First-principles data

DFT-r2SCAN run on ZnAu2PtBa8 in P2/m finished: site moments (Zn) = 0.12 μB
DFT-r2SCAN run on CrNi15Al4 in P4/mmm finished: site moments (Cr) = -2.29 μB
DFT-r2SCAN run on Ga3TcMg2 in R-3m finished: site moments (Tc) = 0.21 μB
DFT-r2SCAN run on PtNiCoFe in Pmmm finished: site moments (Fe) = 3.21 μB, site moments (Co) = 2.00 μB, site moments (Ni) = 0.80 μB, site moments (Pt) = 0.37 μB
DFT-r2SCAN run on NbMo3Fe8 in P3m1 finished: site moments (Nb) = -0.23 μB
r2SCAN+rVV10 run on Pu2TlK3S6 in C2/m finished: site moments (Pu) = 4.08 μB
DFT-r2SCAN run on CoFeZrHf in F-43m finished: site moments (Hf) = -0.31 μB, site moments (Zr) = -0.34 μB, site moments (Fe) = 1.35 μB, site moments (Co) = 1.32 μB
r2SCAN+U+rVV10 run on Rb2MnI5 in I4mm finished: site moments (Mn) = 4.28 μB
DFT-r2SCAN run on Al8Fe4Y in I4/mmm finished: site moments (Y) = -0.11 μB, site moments (Fe) = 2.01 μB
DFT-r2SCAN run on RhSrBaO4 in I4mm finished: site moments (Rh) = 0.56 μB
DFT-r2SCAN run on SnAlPd4Mn2 in R-3m finished: site moments (Mn) = 4.11 μB, site moments (Sn) = -0.04 μB
r2SCAN+U run on NbCe3O6Cl3 in P6_3/m finished: site moments (Ce) = 0.65 μB
r2SCAN+rVV10 run on BiScBa in I4/mmm finished: site moments (Ba) = 0.07 μB, site moments (Sc) = 0.52 μB, site moments (Bi) = -0.03 μB
DFT-r2SCAN run on Rh3MnTi2 in P4/mmm finished: site moments (Mn) = 4.07 μB
r2SCAN+rVV10 run on MnCe2K2Se6 in C2/m finished: site moments (Ce) = 0.18 μB, site moments (Mn) = 4.39 μB
r2SCAN+U run on MgMnO3 in R-3 finished: site moments (Mn) = 2.64 μB; vs expt.: ordered moment 2.527 μB (for Mn, 3 K, powder neutron diffraction)
DFT-r2SCAN run on Ni2CoSc3 in Cmmm finished: site moments (Co) = 1.36 μB
r2SCAN+U run on TiHfMn2O6 in R3 finished: site moments (Ti) = 0.03 μB
r2SCAN+rVV10 run on PuTl2TeSe4 in P2/m finished: site moments (Pu) = 4.35 μB
DFT-r2SCAN run on Ru4NiV3 in I4/mmm finished: site moments (Ni) = 0.54 μB, site moments (Ru) = 0.13 μB
DFT-r2SCAN run on PtIrCa in Imma finished: site moments (Ir) = 0.12 μB
DFT-r2SCAN run on RhMgF6 in R-3 finished: site moments (Rh) = 0.58 μB, site moments (F) = 0.04 μB
r2SCAN+U run on GaCrNbO6 in P42nm finished: site moments (Cr) = 1.76 μB
r2SCAN+rVV10 run on NbTaS4 in P-6m2 finished: site moments (Ta) = 0.32 μB, site moments (Nb) = 0.44 μB
r2SCAN+U run on CoCs2TeO6 in C2/m finished: site moments (Co) = 1.08 μB
r2SCAN+U run on Pu2CsF8 in C2/m finished: site moments (Pu) = 4.03 μB
r2SCAN+rVV10 run on Np3InK4Se8 in R-3m finished: site moments (In) = 0.06 μB, site moments (Np) = 3.73 μB
DFT-r2SCAN run on Al4AuCo3 in P4/mmm finished: site moments (Au) = 0.05 μB, site moments (Al) = -0.03 μB
DFT-r2SCAN run on NiPd2Cu2 in C2/m finished: site moments (Ni) = 0.86 μB, site moments (Pd) = 0.12 μB
DFT-r2SCAN run on RhY2La in Pnma finished: site moments (La) = 0.04 μB, site moments (Y) = 0.04 μB
DFT-r2SCAN run on PtCo5Mn6 in Immm finished: site moments (Pt) = 0.31 μB
DFT-r2SCAN run on IrVTi2 in Fm-3m finished: site moments (Ti) = -0.11 μB, site moments (V) = 1.83 μB, site moments (Ir) = 0.05 μB